Calculated properties

| crystal | symmetry | case | lab value | method | result |
|---|---|---|---|---|---|
| Na2Ba2UO2S4 | P-1, No. 2 | - | - | r2SCAN | static dielectric constant 12.8 |
| Ta6Sn2B | P-62m | - | - | r2SCAN | net magnetic moment μ 0.00 μ_B/atom |
| Ca2AlMoO6 | P21/c, No. 14 | - | - | r²SCAN+U | largest local moment 0.53 Bohr magnetons; magnetic polarization J 0.11 T; energy of the lowest non-ferromagnetic order relative to the ferromagnetic state 4 meV per magnetic atom |
| CuBe3 | I4/mmm, No. 139 | - | - | r²SCAN with the coupling to phonons | Sommerfeld constant γ from r2SCAN 1.99 mJ/(mol K²) |
| TiCoB4 | Cmmm, No. 65 | - | - | PBE | average volume per atom 8.1 Å3/atom |
| Ta3AlC | Pm-3m, No. 221 | - | - | SevenNet-l3i5 (machine-learned potential) | bulk modulus B 246 GPa |
| Ti3CN2 | P-3m1 | - | - | PET-MAD-S 1.6 (machine-learned potential) | lowest optical-branch frequency at the BZ center (negative for an imaginary mode) 174.0 cm^-1 |
| RbK3Nb3SbO12 | R-3m, No. 166 | - | - | PBE0 | net magnetic moment μ 0.00 μ_B/atom |
| Mg3SbAs | R-3, No. 148 | - | - | r²SCAN with independent particles and r²SCAN's gap, at long wavelengths | static birefringence Δn (IPA) 0.007; n(0) (IPA) 3.10 |
| LaCu2 | P6/mmm, No. 191 | on the lattice of LaGa2 | - | LDA | Debye temperature from elastic wave velocities 119.1 K |
| TiSiC2 | P3m1 | - | - | PBEsol | bulk modulus B 180 GPa |
| cesium hydrogen sulfide (CsSH) | I4/m, No. 87 | - | - | the Bethe-Salpeter equation (on r²SCAN's bands) | BSE binding energy of the lowest singlet exciton 0.696 eV; energy of the first bright exciton relative to the lowest singlet exciton 139 meV; energy difference ΔE between the first non-dark singlet state and the lowest singlet state 0.000 meV; total oscillator strength per unit volume of the lowest-energy bright exciton 0.53 per nm³; f_osc (first bright exciton, optimal polarization) 0.8 per nm³ |
| Na2PtI6 | P-31m, No. 162 | - | - | HSE06 | calculated smallest valence-to-conduction band separation at the same k-point 1.55 eV |
| SrBr2 | Pnnm | - | - | r²SCAN+rVV10 | net magnetic moment μ 0.00 μ_B/atom |
| V3N2 | R-3m | - | - | r2SCAN | theoretical density 6.09 g/cm³; E_hull (compound itself excluded from the hull) 115 meV/atom; cohesion energy 5.80 eV per atom; N(EF) 0.53 per eV per atom |
| NaLi2Au | Fm-3m, No. 225 | - | - | r2SCAN | net magnetic moment μ 0.00 μ_B/atom |
| caesium tin bromide (CsSnBr3) | P-1, No. 2 | - | - | HSE06 | calculated bandgap energy 1.81 eV |
| NaLiPtBi | F-43m, No. 216 | - | - | r2SCAN | E_form -0.41 eV per atom |
| thallium(I) orthoborate (Tl3BO3) | P63/m, No. 176 | - | - | r²SCAN, of the electrons alone, at long wavelengths | birefringence 0.055; optical refractive index 2.400 |
| HfTiSi2 | Pmn21 | (100) surface, 3.7 Å film | - | PBE | mean nearest-neighbour (NN) spacing 2.530 angstrom; height difference between the highest and lowest nuclei in the film 2.156 angstrom; shortest interatomic distance d_min 2.431 angstrom |
| Zr2VCN2 | P3m1, No. 156 | on the lattice of Ti2VCN2 | - | r²SCAN+rVV10 | N(E) within ~0.2 eV of EF 0.302 states/eV per atom |
| La2Cu2O5 | Pbam, No. 55 | - | volume = 12.53 Å³/atom (diffraction) | r2SCAN | average volume per atom 12.4 Å3/atom |
| L12 scandium trialuminide | - | at 10 GPa | - | PBEsol | average volume per atom 15.4 Å3/atom |
| beta-Sn-type indium monoantimonide | - | - | - | PBEsol with the coupling to phonons | linear specific heat coefficient 3.79 mJ/(mol K²) |
| HgF2 | P42/mnm | - | HgF2 (cubic, Fm-3m): formation enthalpy = -422.6 kJ/mol (298 K) | PBE+D3(BJ) | E_form -1.39 eV per atom |
| USbS | P4/nmm, No. 129 | - | - | r2SCAN | average volume per atom 24.7 Å3/atom |
| PbBrI | R3m, No. 160 | ultrathin sheet, 3 layers | - | LDA | cleavage energy 0.20 J/m^2 |
| In3PSb2 | P3m1, No. 156 | Sn dopant on an In site (Sn(In)) (next to 4 Sb), 1 in 12 | - | r2SCAN | a-axis lattice constant 4.503 angstrom; c 11.03 angstrom; avg. dopant–NN distance (4 neighbors) 2.843 angstrom; ΔV_atom/V_atom 1.077 % |
| Li2AlBS4 | I-4, No. 82 | - | - | r2SCAN | average volume per atom 17.4 Å3/atom |
| GdScWO6 | Pna21, No. 33 | - | - | PBE0 | calculated bandgap energy 5.68 eV |
| otavite (CdCO3) | R-3c | - | - | an optimally tuned hybrid (PBE-based) | optimally tuned αSR 31.7 %; position variance ⟨r²⟩ − ⟨r⟩² of the tuning Wannier function 2.27 Å² |
| elpasolite (dipotassium sodium aluminum hexafluoride) | - | - | - | PBEsol | VRH shear modulus G 30.36 GPa; E_Hill 75.81 GPa; C11 98.25 GPa; C12 26.26 GPa; C44 27.09 GPa |